First-principles data

hybrid DFT (HSE06) predicts that PbSb2O6-type SrSb2O6 in P-31m, No. 162 has a theoretical minimum direct energy gap of 5.13 eV, a theoretical band gap with SOC of 4.90 eV, a mass density of 5.43 g/cm^3 and an E_hull (compound itself excluded from the hull) of -127 meV per atom. In the lab, SrSb2O6 (P-31m) shows a band gap of 5.0 eV (powder, optical).
G0W0+BSE predicts that PbCdBr2I2 in C2/m (+2.25% shear strain between [010] and [001]) has a binding energy of the first direct exciton of 0.696 eV and a refractive index at 589 nm including excitonic effects of 2.275.
DFT (r2SCAN) gives WNiPt3 in C2/c, No. 15 a formation energy from the elements of -0.23 eV per atom.
r2SCAN+D3(BJ) gives GaB2N2P in P3m1 a mass density of 3.909 g/cm^3, an average nearest-neighbor distance ⟨d_NN⟩ of 1.795 Å, a unit cell dimension a of 2.671 Å, a cell length c of 20.66 Å and a mean first-shell distance at the Ga site of 2.102 Å.